| crystal | symmetry | theory | spin magnetic moment of Cr [μ_B] | measured |
|---|---|---|---|---|
| AlB2-type CrB2 | P6/mmm | revPBE+D3 | 1.09 | ordered moment = 0.5 μB (hexagonal C32 (AlB2-type), single crystal, for Cr, neutron scattering) |